Simulation summary

AlAc4Te3 (Pm-3m) by r2SCAN+rVV10 → calculated bandgap energy 0.00 eV
YbPO4 (I41/amd) by BLYP → E_f -2.73 eV atom⁻¹ [measured: formation enthalpy -1937 kJ/mol (powder, 298 K, oxide-melt drop solution calorimetry)]
WHgCs2Cl6 (R-3m) by HSE06 → largest unsigned sphere-projected magnetic moment among tungsten sites 1.23 μ_B
LuRbSe2 (R-3m), evaluated at temperature T = 300 K by r2SCAN+rVV10 → upper cut-off frequency enclosing 50% of the integrated spectral thermal conductivity κ(ω) 51 1/cm, upper cut-off frequency enclosing 90% of the integrated spectral thermal conductivity κ(ω) 103 1/cm
o'-phosphorus(V) oxide (Pnma) by r2SCAN+rVV10 → E_exf per unit area 44.9 meV/Å²
Ga3CuP2Se2 (Fmm2) by r2SCAN → net magnetic moment μ 0.00 μB/atom
RuP3 (P-1), missing Ru atom (VRu), Wyckoff position 2i (0.27, 0.07, 0.63), at the chemical potential limit that most favours the defect by r2SCAN with HSE06 band edges (remark: further charges may be stable) → defect formation energy at mid-gap 3.48 eV
glassy (ZnO)0.684(GeO2)0.263(Ga2O3)0.053 by r2SCAN+rVV10 (remark: a learned potential made the glass) → harmonic lattice specific heat CV at 100 K 0.231 kJ/(kg K), harmonic lattice specific heat CV at 150 K 0.328 kJ/(kg K), harmonic lattice specific heat CV at 200 K 0.401 kJ/(kg K), harmonic lattice specific heat CV at 250 K 0.456 kJ/(kg K), harmonic lattice specific heat CV at 300 K 0.497 kJ/(kg K), harmonic lattice specific heat CV at 400 K 0.550 kJ/(kg K)
Al4Fe3Mn (P4/mmm) by r2SCAN → vibrational free energy at 50 K 46 meV/atom, vibrational free energy at 100 K 45 meV/atom, vibrational free energy at 200 K 34 meV/atom, vibrational free energy at 298 K 14 meV/atom, vibrational free energy at 600 K -87 meV/atom, vibrational free energy at 1000 K -280 meV/atom
RhTbSi3 (I4mm) by HSE06 → intrinsic Seebeck coefficient along the a axis at 300 K 1 uV/K, intrinsic Seebeck coefficient along the a axis at 600 K 1 uV/K, intrinsic Seebeck coefficient along the a axis at 900 K 0 uV/K, intrinsic c-axis thermopower at 300 K 5 uV/K, intrinsic c-axis thermopower at 600 K 9 uV/K, intrinsic c-axis thermopower at 900 K 13 uV/K
Pd6Gd3Sb5 (Pmmn) by r2SCAN → net magnetic moment μ 0.51 μB/atom
SnCuZr (P63/mmc) by r2SCAN → principal component of the electric field gradient at the zirconium site -10.4 ×10²¹ V/m², quadrupole asymmetry parameter for zirconium 0.00, magnitude of the Zr quadrupole coupling constant 44.1 MHz, Zr NQR frequency ν_NQR (highest line) 13.2 MHz, principal component of the electric field gradient at the copper site -0.56 ×10²¹ V/m², quadrupole asymmetry parameter for copper 0.00
Re2Rb3NCl10 (I4/mmm) by r2SCAN+rVV10 → largest on-site spin moment (sphere-integrated) 0.79 μ_B
ordered BeHg0.5Zn0.5S2 (Cm) by r2SCAN → lowest zone-center optical phonon frequency (negative if imaginary) 37.36 1/cm
C12H12O6P2 (P21/c) by r2SCAN+rVV10 → E_hull 107 meV/atom, atomization energy per atom 5.12 eV atom⁻¹, calculated density 1.78 g/cc
CrFe2Pd9 (P4/mmm) by r2SCAN with spin–orbit coupling → m_orb(Fe) for M ∥ a 0.060 μ_B
NbTa2AsB2 (Amm2) by TM → volume 14.1 A^3/atom
SbO5P (C2/c) by r2SCAN+rVV10 → bulk modulus B 101 GPa
interface of In0.625Al0.375As0.3125Sb0.6875 with In0.625Ga0.375As0.1875Sb0.8125, coherently strained to (001)-oriented In0.3125Al0.6875Sb by HSE06 with spin–orbit coupling → electron barrier from In0.625Al0.375As0.3125Sb0.6875 into In0.625Ga0.375As0.1875Sb0.8125 -0.321 eV, hole barrier from In0.625Al0.375As0.3125Sb0.6875 into In0.625Ga0.375As0.1875Sb0.8125 -0.203 eV, calculated energy gap of In0.625Al0.375As0.3125Sb0.6875 0.647 eV, calculated energy gap of In0.625Ga0.375As0.1875Sb0.8125 0.123 eV
IrNi2Hf (P4/mmm) by r2SCAN → unscreened Drude plasma energy 4.05 eV, lowest principal unscreened plasma frequency 3.83 eV, lowest-energy plasmon 12.50 eV, solar absorptance of an opaque sample 43 %, visible light transmittance of a 10 nm film 12 %, spectral width of the indefinite-permittivity range 0.00 eV
Mo6PrSe8 (R-3) by r2SCAN → calculated density 7.06 g/cc, E_compound − E_competing phases -7 meV/atom, density of states at the Fermi level 0.56 per eV per atom
GeB4O7 (Pmn21), N on O's site by the study of a defect in DD-RSH-CAM (with r2SCAN's lattice and size correction) → donor level below the CBM (DD-RSH-CAM) 4.65 eV, acceptor charge transition level (CTL) of the defect above EV in DD-RSH-CAM 2.33 eV, DD-RSH-CAM energy separation between the deepest defect level and the nearer of the VBM and CBM 2.33 eV
Ba3Zr2O7 (I4/mmm), at 300 K by r2SCAN → lattice thermal conductivity κL of an individual 100 nm crystallite along the a axis 3.2 W/m·K, κL ∥ b (within one 100 nm grain) 3.2 W/m·K, intragranular κ_lat along the c axis (grain size 100 nm) 1.5 W/m·K
Sn2CaS3 (I4/mmm) by GLLB-SC → calculated bandgap energy 0.60 eV
Am4Al6O12Te (I-43m) by r2SCAN → energy separation between the spin-up and spin-down valence band maxima 3.10 eV, CBM offset between the two spin channels 0.38 eV
rosiaite-type calcium metaantimonate by r2SCAN+rVV10 → calculated density 5.31 g/cc, atomization energy per atom 4.90 eV atom⁻¹
PbZrO3 (lead zirconium oxide) (Pba2) by r2SCAN → calculated logarithmic volume derivative of the minimum direct bandgap 2.01 eV, K 127 GPa [measured: PbZrO3 (orthorhombic (I), Pbam): bulk modulus 154 GPa (Birch-Murnaghan fit with K' fixed at 4, high-pressure X-ray diffraction)]
Tl2Na2OBr2 (I4/mmm) by r2SCAN+rVV10 shifted to the HSE06 gap → ordinary-ray index of refraction at a wavelength of 589 nm 2.15, nc(589 nm) 2.27
Sr2RuGaO6 (Fm-3m) by r2SCAN (remark: not the ground state) → lowest zone-center optical phonon frequency (negative if imaginary) -113.6 1/cm
KPtGe2 (Cmcm) by r2SCAN → volume 23.4 A^3/atom
AgBi2CuSe4 (Pmn21) by r2SCAN+rVV10 → band center ε_3d − E_VBM of occupied Cu states -1.92 eV, electron occupation of the 4p subshell per selenium atom 4.6, band center ε_4p − E_VBM of occupied Se states -3.15 eV
AlZr4Sc3 (Immm) by r2SCAN → 450 nm reflectance 58 %, 550 nm reflectance 56 %, 633 nm reflectance 56 %, 650 nm reflectance 56 %